DFT results

| Formula | Symmetry | System | Method | Remark | Result | experiment |
|---|---|---|---|---|---|---|
| intermetallic Y2Mg3Ga4 | Cmce, #64 | - | DFT (r2SCAN) | - | real part of the dielectric constant at a wavelength of 633 nm -6.5; dielectric loss factor ε″ at 633 nm wavelength 26 | - |
| defect chalcopyrite HgGa2Se4 | I-4, #82 | - | AFQMC on the volume (with the RPA's size correction) | - | B_AFQMC 44.5 GPa; AFQMC atomic volume 25.23 Å^3/atom; ΔV/V (AFQMC − DFT) -3.5 % | bulk modulus 39 GPa (powder, high-pressure XRD to 13.2 GPa in methanol-ethanol) |
| CaIn2S4 (calcium indium sulfide) | Cccm, #66 | S-site F, 8l site at (0.21, 0.93, 0) | hybrid DFT (HSE06) | - | trap level Et − Ev (1+/1-) 2.19 eV; trap depth Ec − Et (1+/1-) 0.92 eV | - |
| La3Te2S2 | C2/m, #12 | - | r2SCAN+rVV10 | - | width of the photon-energy range with hyperbolic dispersion 0.02 eV; mean imaginary dielectric constant ε₂ due to interband transitions at wavelengths of 800 to 2500 nm 3.3 | - |
| Fm-3m NaBr(110) on I-42d AgAlSe2(101) | - | - | r2SCAN+rVV10 with HSE06 band edges | - | valence band offset of NaBr with respect to AgAlSe2 -2.20 eV; conduction band offset of NaBr with respect to AgAlSe2 0.822 eV | - |
| BaMn(PO4)F2 | P21/c | - | r2SCAN+U | without LO-TO splitting | ω_max(Γ) 1120 cm^-1 | - |
| Mn3RuC | P-4m2 | - | DFT (r2SCAN) | - | density ρ 7.75 g/cm³; E_coh 4.69 eV atom⁻¹; density of states at the Fermi level 0.838 per eV per atom | - |
| Ba2TiS4 (barium titanium sulfide) | P2_1/m, #11 | S-site vacancy, Wyck. 4f, x/a = -0.01, y/b = 0.01, z/c = 0.72 | hybrid DFT (HSE06) | further charges may be stable | trap level Et − Ev (2+/1+) 1.51 eV; trap depth Ec − Et (2+/1+) 1.79 eV; trap level Et − Ev (1+/0) 2.60 eV; trap depth Ec − Et (1+/0) 0.70 eV | - |
| intermetallic Sc6Rh2Al | Immm, #71 | - | DFT (r2SCAN) | - | bulk modulus 83 GPa | - |
| Sc6Sn2CO | Fm-3m, #225 | - | DFT (r2SCAN) | - | occupation n_3d per Sc atom 1.9; barycentre of the filled part of the Sc 3d band referenced to the Fermi energy -2.42 eV; occupation n_5s per Sn atom 1.4; barycentre of the filled part of the Sn 5s band referenced to the Fermi energy -8.43 eV; occupation n_5p per Sn atom 3.4; barycentre of the filled part of the Sn 5p band referenced to the Fermi energy -3.05 eV | - |
| Co4(C2O4)(PO4)2·2H2O | P2_1/c, #14 | - | r2SCAN+U+rVV10 | - | highest spin moment in any atom-centred sphere 2.60 Bohr magnetons; ΔE (lowest non-altermagnetic order minus lowest altermagnetic order) -1.4 meV per magnetic atom | - |
| LaV(PO4)2 | C2, #5 | at a temperature of 300 K | r2SCAN+U | - | phonon thermal conductivity in the a direction inside one 100 nm grain 2.1 W/(m K); b-axis lattice thermal conductivity of a single 100 nm grain 3.1 W/(m K); phonon thermal conductivity in the c direction inside one 100 nm grain 1.8 W/(m K) | - |
| Ag7Cu3 | C2/m | - | DFT (r2SCAN) | - | a-axis length 9.589 Å; unit cell dimension b 2.883 Å; unit-cell edge length c 11.36 Å; density ρ 10.09 g/cm³; average nearest-neighbour interatomic distance 2.681 Å; lattice angle β of the conventional cell 97.55 deg | - |
| Fr2RaP2O6 | R-3m, #166 | - | hybrid DFT (HSE06) | - | calculated min. direct gap 5.80 eV; calculated band gap in the presence of spin-orbit coupling 5.36 eV; calculated spin-orbit-corrected direct band-gap energy 5.79 eV | - |
| intermetallic Ba2Au6AlBi | R-3m, #166 | - | DFT (r2SCAN) | - | ρλ product along the least favorable axis 36.5 ×10⁻¹⁶ Ω m² | - |
| ScV2Al4 | I4/mmm | wavelength: 633, thickness: 10 | DFT (PBEsol) | - | minimum plasma energy over polarizations 3.30 eV; intermediate-to-maximum principal plasma frequency ratio 0.97; optical reflectivity at a wavelength of 633 nm 54 %; quasi-static Q_LSPR (−ε1/ε2) at 633 nm 0.00; perceptual lightness L* 77; a* -4 | - |